{"compound": "SnPtBaGe2", "space_group": "I4mm", "method": "r2SCAN meta-GGA", "lattice constant a [Å]": 4.732, "lattice constant c [Å]": 10.50, "density [g/cm³]": 8.426, "mean distance to the nearest neighbour [Å]": 2.772, "mean distance from Sn to its 5 nearest neighbours [Å]": 2.822}
{"compound": "NiSi2/InP (110) Schottky contact", "method": "r2SCAN meta-GGA", "interface energy [J/m²]": 0.93}
{"compound": "Ca2Ba3Si2N6", "space_group": "C2/c", "system": "Pm_{Ca} defect, at the chemical potential limit most favorable to the defect", "method": "r²SCAN with HSE06 band edges", "remark": "further charges may be stable", "formation energy with Fermi level at valence band top (charge +1) [eV]": -1.28, "formation energy with Fermi level at valence band top (charge -1) [eV]": 3.69}
{"compound": "Nd4Cu2O7", "space_group": "C2/m", "method": "r²SCAN shifted to the HSE06 gap", "refractive index at 589 nm (perpendicular to the bc plane)": 2.14, "refractive index at 589 nm (along c)": 2.23, "refractive index at 589 nm (along b)": 2.24}
{"compound": "Ni5Ba2Si4", "space_group": "C2/m", "method": "r2SCAN meta-GGA", "formation energy [eV per atom]": -0.55}
{"compound": "CoV6Ge", "space_group": "Pm-3", "method": "r2SCAN meta-GGA", "mean Bader basin volume (V) [Å³]": 11.4, "mean Bader basin volume (Co) [Å³]": 16.0, "mean Bader basin volume (Ge) [Å³]": 18.0}
{"compound": "indium monotelluride", "space_group": "Fm-3m", "system": "[111] axis strained by +2.4%, remaining dimensions unchanged", "method": "HSE06 hybrid DFT", "calculated band gap [eV]": 0.00, "experiment": "unstrained InTe (I4/mcm): band gap 0.22 eV (polycrystal, optical absorption)"}
{"compound": "Al7BN8", "space_group": "Cm", "system": "Hf on Al's site, site 4b at 0.34 0.24 0.17", "method": "HSE06 hybrid DFT", "transition level above valence band (+1/0) [eV]": 3.75, "transition level below conduction band (+1/0) [eV]": 1.30, "transition level above valence band (0/-1) [eV]": 4.11, "transition level below conduction band (0/-1) [eV]": 0.95, "transition level above valence band (-1/-3) [eV]": 5.03, "transition level below conduction band (-1/-3) [eV]": 0.03}
{"compound": "Mo3Gd2Ba6O18", "space_group": "R-3", "method": "r2SCAN meta-GGA", "remark": "the magnetic order is undecided", "magnetic moment [μB per atom]": 0.48}
{"compound": "ThK2TeO6", "space_group": "Fm-3m", "system": "T = 300 K", "method": "r2SCAN meta-GGA", "lattice thermal conductivity [W/(m K)]": 6.2, "isotopically pure lattice thermal conductivity [W/(m K)]": 6.2, "lattice thermal conductivity in 100 nm grains [W/(m K)]": 4.8, "lattice thermal diffusivity [mm²/s]": 2.8, "isochoric heat capacity [MJ/(m³ K)]": 2.25, "heat capacity weighted anharmonic linewidth percent of frequency": 1.7}
{"compound": "PdTbSb", "space_group": "P63/mmc", "method": "r2SCAN meta-GGA", "electrons per atom (filled shells, Sb 5p)": 3.8, "band centre from the Fermi level (filled shells, Sb 5p) [eV]": -3.57}
{"compound": "Ga4Co2FeMn", "space_group": "C2/m", "method": "r2SCAN meta-GGA", "field gradient Vzz (Mn) [×10²¹ V/m²]": 4.59, "field gradient's asymmetry (Mn)": 0.07, "quadrupole coupling size (Mn) [MHz]": 36.6, "highest NQR line (Mn) [MHz]": 11.0, "field gradient Vzz (Fe) [×10²¹ V/m²]": -0.38, "field gradient's asymmetry (Fe)": 0.29}
{"compound": "PdCo3Sc4", "space_group": "P4/mmm", "method": "r2SCAN meta-GGA", "electrons per atom (filled shells, Sc 3d)": 1.9, "band centre from the Fermi level (filled shells, Sc 3d) [eV]": -1.85, "electrons per atom (filled shells, Co 3d)": 7.9, "band centre from the Fermi level (filled shells, Co 3d) [eV]": -1.80, "electrons per atom (filled shells, Pd 4d)": 9.2, "band centre from the Fermi level (filled shells, Pd 4d) [eV]": -3.85}
{"compound": "CdSiN2", "space_group": "Pna21", "system": "T = 300 K", "method": "r2SCAN meta-GGA", "lattice thermal conductivity within one 100 nm grain (a) [W/(m K)]": 6.9, "lattice thermal conductivity within one 100 nm grain (b) [W/(m K)]": 7.7, "lattice thermal conductivity within one 100 nm grain (c) [W/(m K)]": 7.8}
{"compound": "GaSb with an a-Si3N4 overlayer", "method": "r2SCAN meta-GGA", "remark": "a learned potential made the glass; this method failed its lab check", "insulator density [g/cm³]": 2.773, "insulator's optical permittivity": 3.871}
{"compound": "In0.5Ga0.5N", "space_group": "P63mc", "system": "random alloy", "method": "HSE06 hybrid DFT", "calculated band gap with spin-orbit coupling [eV]": 1.65, "calculated gap bowing [eV]": 1.16, "experiment": "In0.5Ga0.5N (alloy, wurtzite, P63mc): band gap 1.75 eV (film, 295 K, optical absorption)"}
{"compound": "IrTh2I2", "space_group": "C2/m", "method": "r²SCAN+rVV10", "states at the Fermi level [per eV per atom]": 0.53}
{"compound": "tin sesquiselenide", "space_group": "P-3m1", "method": "anisotropic Eliashberg theory in r²SCAN", "superconducting temperature by anisotropic Eliashberg theory in r2SCAN [K]": 3.0}
{"compound": "RuSbP", "space_group": "P21/c", "method": "r2SCAN meta-GGA", "electrons per atom (filled shells, Ru 4d)": 7.5, "band centre from the Fermi level (filled shells, Ru 4d) [eV]": -2.52, "electrons per atom (filled shells, Sb 5s)": 1.7, "band centre from the Fermi level (filled shells, Sb 5s) [eV]": -8.97, "electrons per atom (filled shells, Sb 5p)": 3.1, "band centre from the Fermi level (filled shells, Sb 5p) [eV]": -3.02}
{"compound": "hexagonal Mg (10-11) contact on orthorhombic GeAsSe (001), fit 2", "method": "r²SCAN+rVV10 with HSE06 band edges", "remark": "this method failed a lab check: a barrier's change between two metals on one substrate", "electron barrier [eV]": 1.06, "hole barrier [eV]": 1.22}
{"compound": "1T-ZrS2", "space_group": "P-3m1", "method": "PET-OMAD, harmonic, on a structure that the potential relaxed and DFT didn't", "remark": "without LO-TO splitting", "highest zone-center phonon [cm⁻¹]": 328, "experiment": "highest zone-centre phonon 332.7 cm⁻¹ (1T trigonal (phase I), powder, Raman scattering)"}
{"compound": "Zn3Cu12Si", "space_group": "P4/mmm", "method": "r2SCAN meta-GGA", "states at the Fermi level per eV per atom of its element (Cu 3d)": 0.098, "states at the Fermi level per eV per atom of its element (Zn 3d)": 0.007, "states at the Fermi level per eV per atom of its element (Si 3p)": 0.51}
{"compound": "Fm-3m SrO(100) on Fm-3m ScN(100)", "method": "r²SCAN+rVV10 with HSE06 band edges", "valence offset (film less substrate) [eV]": -1.68, "conduction offset (film less substrate) [eV]": 2.17}
{"compound": "K2GeO6H6", "space_group": "R-3", "method": "r²SCAN shifted to the HSE06 gap", "onset of direct absorption at 1 per μm [eV]": 6.40, "calculated onset above band gap [eV]": 0.14, "onset of direct absorption at 10 per μm [eV]": 7.52, "direct absorption at 589 nm [per μm]": 0.00, "efficiency of an ideal solar cell 0.5 μm thick by direct absorption [%]": 0.0}